TlCo(SO<sub>4</sub>)<sub>2</sub> (C2/m, No. 12) | DFT (r2SCAN) | ρ: 4.45 g/cm^3 | cohesive energy of the solid: 4.32 eV per atom
LaMoC<sub>2</sub> (P6<sub>3</sub>/mmc, No. 194) | DFT (r2SCAN) | ρ: 7.46 g/cm^3 | E<sub>hull</sub> (compound itself excluded from the hull): 117 meV per atom | cohesive energy of the solid: 6.36 eV per atom | electronic density of states at the Fermi level N(E<sub>F</sub>): 0.42 per eV per atom
full-Heusler ScAu<sub>2</sub>Al | PET-OMAD-S (machine-learned potential) | B<sub>0</sub>: 118 GPa
Mg<sub>2</sub>ZrTiO<sub>6</sub> (R3, No. 146) | DFT (r2SCAN) | ρ: 4.33 g/cm^3 | E<sub>hull</sub> (compound itself excluded from the hull): 39 meV per atom | cohesive energy of the solid: 6.38 eV per atom
CaCr<sub>2</sub>O<sub>4</sub> (P2<sub>1</sub>/m, No. 11) | r2SCAN+U | max. atomic moment: 2.42 μB | magnetization: 0.00 T | FM stabilisation energy against the most favourable competing order: -43 meV per magnetic atom; vs expt.: CaCr2O4 (Pnma): ordered moment = 2.88 μB (for Cr, 1.5 K, neutron powder diffraction)
Ta2N (Pnnm) | DFT (r2SCAN) | magnetic moment per atom: 0.0 μ_B/atom
SrHgS2 (C2/m) | hybrid DFT (HSE06) | magnetic moment per atom: 0.0 μ_B/atom
Y<sub>4</sub>SeS<sub>3</sub> (Pm-3m, No. 221) | DFT-LDA | computed energy band gap: 0.0 eV
β-HgS | DFT (PBEsol) (remark: doubtful) | average linear thermal expansion coefficient at 300 K: 2.855 ppm/K; vs expt.: linear thermal expansion coefficient = 7.7 10⁻⁶/K (zincblende, 300 K)
CsRbCoH<sub>5</sub> (Amm2, No. 38) | DFT (r2SCAN) | formation energy: -0.2 eV per atom
Ga<sub>3</sub>PTe<sub>3</sub> (C222<sub>1</sub>, No. 20) | r2SCAN with spin-orbit coupling | α<sub>R</sub> (CBM, r2SCAN): 0.38 eV Å | fraction of the CBM spin texture along a single axis (r2SCAN): 59 % | overall weight of one spin axis in the CB-edge spin texture with the r2SCAN meta-GGA: 58 % | valley splitting at the valence band maximum (r2SCAN): 0.000 meV
orthorhombic WTe<sub>2</sub> | hybrid DFT (HSE06) | computed energy band gap: 0.0 eV; vs expt.: WTe2 (1T' monolayer, Pmn21): band gap = 0.06 eV (monolayer, film, doped, ARPES)
YOs<sub>3</sub>B<sub>2</sub> (P6/mmm, No. 191) | DFT (PBE) | volume: 13 Å3/atom
TlHgO<sub>2</sub> (C2, No. 5) | DFT (r2SCAN) | ρ: 10.81 g/cm^3 | E<sub>hull</sub> (compound itself excluded from the hull): 133 meV per atom | electronic density of states at the Fermi level N(E<sub>F</sub>): 0.34 per eV per atom
Na2MnReO6 (P-1) | DFT (r2SCAN) | computed energy band gap: 0.0 eV
Li<sub>3</sub>Cu<sub>2</sub>SbO<sub>6</sub> (C2/m, No. 12) | DFT (r2SCAN) | max. atomic moment: 0.66 μB | magnetization: 0.00 T | FM stabilisation energy against the most favourable competing order: -9 meV per magnetic atom
SrPtAs (P6<sub>3</sub>/mmc, No. 194) | DFT (PBEsol) | computed energy band gap: 0.0 eV; vs expt.: band gap = 0 eV (a metal, no gap)
NbOBr<sub>2</sub> (C2, No. 5) | r2SCAN+rVV10 | effective hole mass m<sub>h</sub>* along the direction of largest mass: 31.763 m_e | VB1–VB2 splitting at the VBM: 1.51 eV | mean in-plane effective mass of electrons m<sub>e</sub>*: 0.69 m_e
RaNH (I4mm, No. 107) | DFT (r2SCAN) | volume: 19 Å3/atom
YZr2TaO8 (P2/c) | hybrid DFT (HSE06) | computed minimum vertical gap between the valence and conduction bands: 5.01 eV | computed fundamental gap including spin–orbit effects: 4.98 eV | ρ: 6.82 g/cm^3 | E<sub>hull</sub> (compound itself excluded from the hull): 56 meV per atom
HfZrC<sub>2</sub> (R-3m, No. 166) | DFT (PBEsol) | lowest Γ-point phonon frequency excluding acoustic modes (imaginary reported as negative): 165.5 cm⁻¹ | 300 K lattice-scattering resistivity in the basal plane: 15.41 μΩ cm | phonon-limited electrical resistivity ρ<sub>c</sub> at 300 K: 15.14 μΩ cm | electron-phonon coupling strength λ: 0.176 | mean free path l<sub>e</sub> of conduction electrons at 300 K: 22.55 nm
LiAg2AuTe2 (No. 98) | r2SCAN+rVV10 | magnetic moment per atom: 0.0 μ_B/atom
Ca<sub>2</sub>N, slab model of the (11-20) surface, approx. thickness 9 Å, Ba instead of the outermost Ca | DFT (PBEsol) | work function φ: 2.0 eV
BaSe (Fm-3m, No. 225), in the BaS lattice | DFT-LDA | static relative permittivity: 12; vs expt.: unstrained BaSe (Fm-3m): static permittivity = 10.7
Ta<sub>3</sub>Si<sub>5</sub> (P4/mmm, No. 123) | PET-OMat-S (machine-learned potential) | lowest Γ-point phonon frequency excluding acoustic modes (imaginary reported as negative): -64.41 cm⁻¹
rutile GeO<sub>2</sub> (P4<sub>2</sub>/mnm, No. 136), +1.5% (001) biaxial strain, out-of-plane dimension fixed | HSE06@PBE | computed energy band gap: 3.1 eV; vs expt.: unstrained GeO2 (rutile, P42/mnm): optical gap = 5.35 eV (direct-allowed transition)
BaRh<sub>3</sub>Ga<sub>2</sub> (P6/mmm, No. 191) | DFT (PBEsol) | Allen–Dynes logarithmic average frequency: 11.1 meV | defect-free London length λ<sub>L</sub>: 46 nm | coherence length ξ of the defect-free superconductor: 1765 nm | superconducting gap anisotropy on the Fermi surface: 168 % | electron–phonon coupling constant times mean square phonon energy: 79 meV²
SrGeO3 (Pm-3m) | DFT (r2SCAN) (remark: without LO-TO splitting) | highest phonon wavenumber at q = 0 (without LO–TO splitting): 615 cm⁻¹
C54 TiSi<sub>2</sub> (Fddd, No. 70), at p = 12 GPa | DFT (PBEsol) | computed energy band gap: 0.0 eV; vs expt.: TiSi2 (Fddd) at ambient pressure: band gap = 0 eV (a metal, no gap)
SiO<sub>2</sub>N (Imma, No. 74) | DFT (r2SCAN) | ρ: 2.16 g/cm^3 | E<sub>hull</sub> (compound itself excluded from the hull): 16 meV per atom | cohesive energy of the solid: 6.04 eV per atom
CsFeGeO4 (P321) | r2SCAN+U | ρ: 4.26 g/cm^3 | E<sub>hull</sub> (compound itself excluded from the hull): 71 meV per atom
K<sub>2</sub>GeTeO<sub>6</sub> (R3, No. 146) | DFT (r2SCAN) | ρ: 4.37 g/cm^3 | E<sub>hull</sub> (compound itself excluded from the hull): -2 meV per atom | cohesive energy of the solid: 4.14 eV per atom